According to r2SCAN, CeS6Y3 (space group P2_1/m) has an atomic volume of 23.9 Å³/atom.
According to r2SCAN, AgNSeZr (space group Pmmn) has an atomic volume of 18.0 Å³/atom.
According to LDA, IrGe (space group P213) has an atomic volume of 14.2 Å³/atom. In the lab, IrGe (Pnma) shows a volume of 15.37 Å³/atom (diffraction).
At the r2SCAN level, AsCaRh (space group I4_1md) shows an atomic volume of 20.9 Å³/atom.